Simulation summary

crystal & symmetry & system & theory & remark & result & observed \\
\hline
Cu4MnSi2S7 & C2 & at 300 K & r2SCAN & - & frequency below which phonons contribute 50% of κ_L 33 1/cm; frequency below which phonons contribute 90% of κ_L 59 1/cm & - \\
ZrCuSi2 & P4/nmm, tetragonal & Vac_Cu⁰ defect, Cu-rich chemical potentials & r2SCAN & - & unrelaxed formation energy E_f 1.64 eV; change in total magnetic moment 0.0 μB & - \\
Ti5Te & Cmmm, orthorhombic & at 16 gigapascals & SG4 & - & volume per atom 15.3 A^3/atom & - \\
Ba2SiTe4 (010) surface & P21/m, monoclinic & Te-terminated, with Ba2SiTe2 beneath, from the bulk band edges & HSE06 & - & E_vac − E_VBM 5.44 eV & - \\
ScB3C3 & P-62m, hexagonal & - & r2SCAN & - & magnetization M 0.00 μB per atom & - \\
Sc3SiSe2 & Immm, orthorhombic & - & HISS & - & calculated E_g 0.00 eV & - \\
EuF2 & Fm-3m, cubic & - & r2SCAN+rVV10 & - & unit cell dimension a 5.775 Å & a = 5.8 Å (fluorite, 298 K) \\
Cu2AlS3 & Cc, monoclinic & - & r2SCAN+rVV10 & - & compression modulus 90 GPa & - \\
Ga4B2N4AsP & Cm & - & PBEsol & doubtful & static ε_r 12.4 & - \\
YMgCo2Ge2 & P-3m1, trigonal & - & r2SCAN & - & mean atoms-in-molecules (AIM) basin volume for Y 16.0 Å3; mean atoms-in-molecules (AIM) basin volume for Mg 5.0 Å3; mean atoms-in-molecules (AIM) basin volume for Co 16.2 Å3; mean atoms-in-molecules (AIM) basin volume for Ge 22.0 Å3 & - \\
SrIr2Ga5 & Immm & - & r2SCAN & - & compression modulus 72 GPa & - \\
hexagonal Ga2S3 & - & mobile electrons & r2SCAN+SOC & - & thermopower S with 1e+18 carriers/cm³ at 900 K -514 uV/K; thermopower S with 1e+19 carriers/cm³ at 900 K -322 uV/K; thermopower S with 1e+20 carriers/cm³ at 900 K -170 uV/K; thermopower S with 1e+21 carriers/cm³ at 900 K -98 uV/K & - \\
tetragonal FeSi2 & - & - & r2SCAN & - & imaginary part of the dielectric constant due to interband transitions at 0.5 eV 24; imaginary part of the dielectric constant due to interband transitions at 0.75 eV 20; imaginary part of the dielectric constant due to interband transitions at 1 eV 11; imaginary part of the dielectric constant due to interband transitions at 1.25 eV 8.8; imaginary part of the dielectric constant due to interband transitions at 1.5 eV 7.9; imaginary part of the dielectric constant due to interband transitions at 2 eV 16 & - \\
Ti3GeN (130) surface & Cmcm, orthorhombic & Ge-terminated, with 3 Ti beneath & r2SCAN & - & specific surface energy 1.71 J/m2 & - \\
Na2Zr(OH)6 & R-3, rhombohedral & - & r2SCAN+rVV10 & - & G 25 GPa; Young modulus 60 GPa & - \\
MgZn3O4 & Cmmm, orthorhombic & -3.6% [100] uniaxial strain & RS-DDH & - & calculated E_g 3.52 eV & MgZn3O4 (alloy, P63mc): band gap = 3.83 eV (film, optical absorption) \\